| compound | space group | system | lab value | functional | remark | result |
|---|---|---|---|---|---|---|
| Hf₂N₂S (0001) surface | P-3m1, trigonal | - | - | the study of adsorption in HSE06+D4 (starting from r2SCAN+rVV10's structures) | at this coverage | adsorption energy of H by HSE06+D4 0.98 eV |
| Sr₈Ga₂Al | C2/m, monoclinic | - | - | DFT (r2SCAN) | - | mean Bader basin volume (Sr) 27.8 Å³; mean Bader basin volume (Ga) 65.1 Å³; mean Bader basin volume (Al) 75.0 Å³ |
| Ti₂NiAs | P2₁/m, monoclinic | - | - | DFT (r2SCAN) | - | field gradient Vzz (Ni) -3.69 ×10²¹ V/m²; field gradient's asymmetry (Ni) 0.04; quadrupole coupling size (Ni) 14.5 MHz; highest NQR line (Ni) 7.24 MHz; field gradient Vzz (As) 1.39 ×10²¹ V/m²; field gradient's asymmetry (As) 0.32 |
| Mg₅HfIr₆ | Cmmm, orthorhombic | - | - | DFT (r2SCAN) | - | volume 15.2 Å³/atom |
| W5RhIr4 | P4/mmm | - | - | DFT (r2SCAN) | - | states at the Fermi level 0.40 per eV per atom |
| PbGa2S4 | Fddd | - | - | r2SCAN shifted to the HSE06 gap | - | refractive index at 589 nm (along a) 2.70; refractive index at 589 nm (along b) 2.77; refractive index at 589 nm (along c) 2.68 |
| U₂Ni₂In | P4/mbm, tetragonal | +2.4% biaxial strain in the (001) plane | - | hybrid DFT (HSE06) | - | computed band gap 0.00 eV |
| K₃Lu(PO₄)₂ | P2₁/m, monoclinic | at 300 K | - | DFT (r2SCAN) | - | cubic forces at classical thermal displacements percent of harmonic 14 |
| Ag₂HgSiSe₃Te | Cm, monoclinic | +0.75% biaxial strain in the (010) plane | - | DFT (PBEsol) | - | volume 26.5 Å³/atom |
| TlSmP₂Se₆ | P2₁, monoclinic | - | - | DFT (r2SCAN) | - | powder d 19.1 pm/V; largest d with pump and harmonic polarised alike 38.0 pm/V; Miller ratio 0.071 pm/V |
| La₃Sb₂Se | P-3m1, trigonal | - | - | r2SCAN+rVV10 | - | field gradient Vzz (Sb) 1.25 ×10²¹ V/m²; field gradient's asymmetry (Sb) 0.00; quadrupole coupling size (Sb) 16.4 MHz; highest NQR line (Sb) 4.93 MHz; field gradient Vzz (Se) -2.86 ×10²¹ V/m²; field gradient's asymmetry (Se) 0.00 |
| TaVPd2Al2 | P-4m2 | - | - | DFT (LDA) | - | shear modulus (Hill average) 62.36 GPa; Young's modulus (Hill average) 166.1 GPa; elastic constant C11 257.7 GPa; elastic constant C12 103.0 GPa; elastic constant C13 132.4 GPa; elastic constant C33 229.4 GPa |
| Y₂RhIrGa | Imm2, orthorhombic | - | - | DFT (r2SCAN) | - | elastic constant (C11) 197 GPa; elastic constant (C12) 100 GPa; elastic constant (C13) 103 GPa; elastic constant (C22) 180 GPa; elastic constant (C23) 57.6 GPa; elastic constant (C33) 218 GPa |
| Te_Si at the C49-TiSi₂(021)/Si(110) interface | - | 0.6×10¹⁴ per cm² | - | DFT (r2SCAN) | an idealized interface; this method failed its lab check | shift of the electron barrier (doped less clean) -0.12 eV |
| Ba(XeF₂)₅(AsF₆)₂ | Fmmm, orthorhombic | - | - | DFT (r2SCAN) | - | electron Frohlich coupling 8.20; hole Frohlich coupling 13.3; mean longitudinal polar phonon 24 meV |
| CdSb2O6 | P-31m | at 600 K | - | DFT (r2SCAN) | - | frequency below which heat is carried (50%) 74 cm-1; frequency below which heat is carried (90%) 301 cm-1 |
| LaScO₃ | P-6m2, hexagonal | - | LaScO3 (Pnma): band gap 6.0 eV (onset of optical conductivity) | hybrid DFT (HSE06) | - | computed widest gap near the Fermi level 2.866 eV; computed gap between filled and empty levels 2.866 eV |
| SnTi₂Te₆ | P-31m, trigonal | - | - | HISS | - | density of states within about 0.2 eV of the Fermi level 0.343 states/eV per atom |
| CaGd₄O₇ | P-1, triclinic | - | - | DFT (r2SCAN) | - | bulk modulus 132 GPa |
| Sc₄C₂TeSe | P-6m2, hexagonal | - | - | DFT (r2SCAN) | - | interband ε2 (0.5 eV) 5.5; interband ε2 (0.75 eV) 6.9; interband ε2 (1 eV) 11; interband ε2 (1.25 eV) 6.2; interband ε2 (1.5 eV) 4.2; interband ε2 (2 eV) 8.7 |
| Co₂FeSi | P4/mmm, tetragonal | - | - | DFT (r2SCAN) | - | reflectance (450 nm) 54 %; reflectance (550 nm) 54 %; reflectance (633 nm) 47 %; reflectance (650 nm) 46 % |
| wurtzite ZnO | P63mc | Ag on Zn's site next to N on O's site | - | DFT (r2SCAN) | the host may rearrange around N_O(+3) | binding energy (positive if they attract) (Ag_Zn(0) + N_O(+3) → Ag_Zn–N_O(+3)) 1.65 eV |
| Y6GaTe3Se2 | C2/m | - | - | r2SCAN+rVV10 | - | volume 26.8 Å³/atom |
| RhCu₅Au₂ | I4/mmm, tetragonal | - | - | DFT (r2SCAN) | - | resistivity times mean free path along worst axis 20.4 ×10⁻¹⁶ Ω m² |